r2SCAN gives CsPdH2 in Cmcm a cell volume per atom of 22 Å3/atom.
SCAN+rVV10 predicts that PdMg2O4 in #65 has a cell volume per atom of 11 Å3/atom.
r2SCAN gives AuY2Ca in #63 a cell volume per atom of 30 Å3/atom.
PBEsol predicts that V2NiTe4 in #12 has a cell volume per atom of 20 Å3/atom.
r2SCAN predicts that Pr2PdGa12 in P4/nbm has a cell volume per atom of 19 Å3/atom.
SevenNet-l3i5 (machine-learned potential) gives Li2Ca2SbBi in #187 a cell volume per atom of 26 Å3/atom.
r2SCAN predicts that Al4Ni2Rh in #12 has a cell volume per atom of 13 Å3/atom.
r2SCAN gives delafossite CuScO2 in R-3m a cell volume per atom of 13 Å3/atom. In experiments on it, the volume is 12.75 Å³/atom (diffraction).
r2SCAN gives YScFe2CoIr in Cm a cell volume per atom of 16 Å3/atom.
SevenNet-l3i5 (machine-learned potential) predicts that Bi6O8S in R-3 (at 5 GPa) has a cell volume per atom of 17 Å3/atom.
r2SCAN+D3 predicts that blue bronze Mo10K3O30 has a cell volume per atom of 14 Å3/atom. Experimentally, it has a volume of 14.08 Å³/atom (diffraction).
PBEsol predicts that InHg2CuS4 in #8 (biaxial ε∥ = -1.2%, (100) plane) has a cell volume per atom of 23 Å3/atom.
r2SCAN+rVV10 gives LuScInF7 in Amm2 a cell volume per atom of 15 Å3/atom.
HSE06+D3 predicts that SnGeO3 in #148 has a cell volume per atom of 14 Å3/atom.
PBEsol predicts that AgAlS2 in R-3m (+2% biaxial strain in the (0001) plane) has a cell volume per atom of 20 Å3/atom. Measurements on unstrained AgAlS2 (P3m1) find a volume of 18.14 Å³/atom (diffraction).
PBEsol predicts that BiSrBS4 in #12 (biaxial ε∥ = -2.4%, (100) plane) has a cell volume per atom of 22 Å3/atom.
BEEF-vdW gives MgSnPbSe3 in #107 a cell volume per atom of 28 Å3/atom.
HSE06 gives Ga3NAs2 in I-4m2 a cell volume per atom of 18 Å3/atom.
PBEsol predicts that Ir3AgCu4 in Cm (-0.5% biaxial strain in the (001) plane) has a cell volume per atom of 13 Å3/atom.
r2SCAN predicts that Sc4CsN2Te3 in #123 has a cell volume per atom of 25 Å3/atom.
r2SCAN predicts that Y5In2Si in Pbam has a cell volume per atom of 28 Å3/atom.
r2SCAN+U gives PtNiSr2O6 in #8 a cell volume per atom of 12 Å3/atom.
r2SCAN+rVV10 gives In2SrAs2 in #194 a cell volume per atom of 28 Å3/atom.
r2SCAN gives InY2 in #189 a cell volume per atom of 30 Å3/atom. As measured, InY2 (P63/mmc) has a volume of 28.26 Å³/atom (diffraction).